We ran LDA on 4H-SnS2 (+1% uniaxial strain along [11-20]) and found that its median optical excitation energy is 5.056 eV.
When CuZr2Y (space group Immm, no. 71) is calculated with r2SCAN, the density of states at the Fermi level is 0.88 per eV per atom.
We ran r2SCAN on LiAm(CO3)2 (space group C2/c) and found that its magnetization is 0.64 T.
When ordered In0.5Al0.5F3 (space group R-3, no. 148) is calculated with HSE06, the theoretical minimum direct band gap is 7.86 eV.
We ran HSE06+BSE on beta-BeO (+4.5% uniaxial strain along [100]) and found that its exciton binding energy (lowest direct state) is 0.673 eV, its lowest optically allowed excitonic transition energy is 8.262 eV and its 589 nm refractive index with excitonic contributions included is 1.758. In experiments on unstrained BeO (hexagonal, P63mc), the refractive index is 1.72 (at 589 nm). In experiments on unstrained BeO (wurtzite, P63mc), the exciton binding energy is 175 meV.
We ran r2SCAN on Zr32FeTe31 (space group Cm, no. 8) and found that its density ρ is 7.29 g/cm³, its energy above the lowest-energy combination of other phases is 65 meV atom⁻¹, its cohesive energy of the solid is 4.97 eV atom⁻¹ and its N(E_F) is 0.36 per eV per atom.
When Rb2PbZnO4 (space group I-4) is calculated with r2SCAN, the E_above_hull is 30 meV atom⁻¹, the cohesive energy of the solid is 3.53 eV atom⁻¹, the density ρ is 5.73 g/cm³ and the ΔE_f with SOC is -1.368 eV atom⁻¹.
When ordered Zr0.75Ti0.25O2 (space group P-43m, no. 215) (+1.6% biaxial strain in the (001) plane) is calculated with r2SCAN+D3(BJ)-ATM, the minimum optical phonon frequency ω_min at the Γ point (imaginary modes negative) is 123.9 cm^-1, the average ε_∞ is 5.327, the orientationally averaged refractive index in the long-wavelength limit is 2.308 and the refractive index difference n_e − n_o is 0.002.
We ran r2SCAN on InTi2ZrN (space group P4/mmm, no. 123) and found that its absorptive part of the interband relative permittivity at 0.5 eV is 56, its absorptive part of the interband relative permittivity at 0.75 eV is 38, its absorptive part of the interband relative permittivity at 1 eV is 29, its absorptive part of the interband relative permittivity at 1.25 eV is 22, its absorptive part of the interband relative permittivity at 1.5 eV is 19 and its absorptive part of the interband relative permittivity at 2 eV is 23.
When Ca2K2PAs (space group P4mm, no. 99) is calculated with PBEsol, the V/N is 31 Å^3/atom.
We ran r2SCAN+rVV10 with HSE06 band edges on C2/m Ca3V2O8(100) on P-31m SrSb2O6(10-11) and found that its E_v(Ca3V2O8) - E_v(SrSb2O6) is 0.74 eV and its E_c(Ca3V2O8) - E_c(SrSb2O6) is 0.88 eV.
We ran BEEF-vdW on orthorhombic ZnGeN2 and found that its unit-cell parameter a is 5.528 Å, its cell parameter along the b axis is 6.519 Å and its length of lattice vector c is 5.267 Å. Measurements on it find a = 6.44, b = 5.467, c = 5.191 Å (ordered orthorhombic, wurtzite-derived, Pna21 setting, x-ray diffraction, on the paper's own axes).
We ran r2SCAN on Cu and found that its fraction of the positive contribution to thermal expansion canceled by modes with negative Grüneisen parameters at room temperature (r2SCAN) is 0.00 %, its r2SCAN full-QHA average linear CTE at room temperature is 16.1 ppm/K and its per-kelvin thermal expansion mismatch stress on a silicon wafer (using the r2SCAN expansivity) is 2.85 MPa/K. When it is measured, the linear thermal expansion coefficient is 16.5 10⁻⁶/K (298 K, CRC Handbook value).
We ran r2SCAN on a neutral C vacancy in Ta3SiC2 (space group P63/mmc) (C-rich) and found that its E_f is 0.6 eV.
We ran r2SCAN on Ru2VHf (space group Fm-3m, no. 225) and found that its modulus of the V atomic spin moment with SO coupling is 1.13 μ_B.
When KPdUSe3 (space group Cmcm) is calculated with r2SCAN+rVV10, the V/N is 26 Å^3/atom.
When a-Al0.52Hf0.38Si0.1O0.696N0.696 is calculated with r2SCAN+rVV10 (remark: a learned potential made the glass), the constant-volume specific heat (harmonic approximation, 500 K) is 0.479 J/(g K) and the constant-volume specific heat (harmonic approximation, 600 K) is 0.502 J/(g K).
We ran LDA on Y substituting for Ca in orthorhombic CaTiO3 (space group Pnma) (1 in 8) and found that its theoretical widest DOS gap near the Fermi level E_F is 2.511 eV and its theoretical energy separation between the highest filled and lowest empty states is 0.000 eV. Measurements on undoped CaTiO3 (Pnma) find a band gap of 3.5 eV (approximate value).
We ran HSE06 on Cr2Se3 (space group P-31c, no. 163) and found that its theoretical bandgap E_g for a single spin orientation is 2.00 eV.
We ran r2SCAN on SrLiP (space group P6_3/mmc, no. 194) (at 600 K) and found that its lattice thermal conductivity κ_L is 1.7 W/(m K), its monoisotopic lattice thermal conductivity is 1.8 W/(m K), its κ_lat (grain size 100 nm) is 1.4 W/(m K), its lattice thermal diffusivity (D_lat) is 0.96 mm²/s, its volumetric heat capacity at constant volume is 1.81 MJ/(m³ K) and its heat-capacity-weighted anharmonic linewidth-to-frequency ratio in percent is 5.1.
We ran PBEsol on La4Au3Li (space group P4/mmm) and found that its electronic DOS in a window of about ±0.2 eV centered on the Fermi energy is 0.973 states/eV per atom, its isotropic shear modulus μ (Hill approximation) is 16.00 GPa, its E_VRH is 43.23 GPa, its single-crystal elastic constant C11 is 68.63 GPa, its single-crystal elastic constant C12 is 44.45 GPa and its single-crystal elastic constant C13 is 39.89 GPa.
We ran optB88-vdW on Cr2K3P3S12 (space group P2_1/c, no. 14) (remark: it relaxed far from the starting structure) and found that its theoretical energy gap is 1.6 eV.
We ran r2SCAN on Ca5In2 (space group Ibam) and found that its real dielectric function ε_1(633 nm) is -6.2 and its imaginary permittivity ε″ at 633 nm is 15.
We ran r2SCAN on Pt13Co3 (space group Amm2, no. 38) and found that its Co 3d contribution to N(E_F) in states per eV per Co atom is 0.98 and its Pt 5d contribution to N(E_F) in states per eV per Pt atom is 0.87.
When CeBaP2 (space group R-3m, no. 166) is calculated with r2SCAN+rVV10 shifted to the HSE06 gap, the long-wavelength refractive index is 3.56, the optical dielectric constant is 12.7, the refractive index n (λ = 589 nm) is 3.30, the Δn(λ → ∞) is 0.332, the optical birefringence at 589 nm is 0.224 and the photon energy at which the direct absorption coefficient reaches 1 μm⁻¹ is 1.22 eV.
We ran r2SCAN on Sc8AsTe4Se3 (space group R-3m, no. 166) and found that its reflectance at 450 nm is 24 %, its reflectance at 550 nm is 25 %, its reflectance at 633 nm is 33 % and its reflectance at 650 nm is 35 %.
We ran LDA on KRbGe2H6 (space group Pm, no. 6) and found that its formation energy is -0.2 eV atom⁻¹.
We ran r2SCAN on WAl2O6 (space group P4_2/mnm, no. 136) and found that its nearest-neighbour Al–O distance is 1.88 Å and its nearest-neighbour W–O distance is 1.90 Å.
We ran r2SCAN on Ag7Pt3 (space group C2/m, no. 12) and found that its real dielectric function ε_1(633 nm) is -8.7 and its imaginary permittivity ε″ at 633 nm is 15.
When Ca8Sr4Ba (space group C2/m, no. 12) is calculated with HSE06, the theoretical energy gap is 0.0 eV.
We ran r2SCAN+rVV10 on BiLa3O3Se3 (space group R-3m, no. 166) and found that its formation energy is -2.7 eV atom⁻¹.
When holes in Cd4Te2SeS (space group I-42m, no. 121) is calculated with r2SCAN + SOC (remark: The undoped crystal's own electrons and holes change the coefficient by 10 μV/K or more up to 10¹⁸ per cm³ at 900 K, and the second set's often at heavier doping and lower temperature too. Those values hang on the gap, and on giving electrons and holes the same relaxation time. r2SCAN usually makes a gap too narrow. HSE06 gives these bands a gap of 1.16 eV), the (PF/τ)_max (300 K, abs(S) ≥ 100 μV/K) is 5.5 ×10¹⁰ W/(m K² s) and the (PF/τ)_max (600 K, abs(S) ≥ 100 μV/K) is 22 ×10¹⁰ W/(m K² s).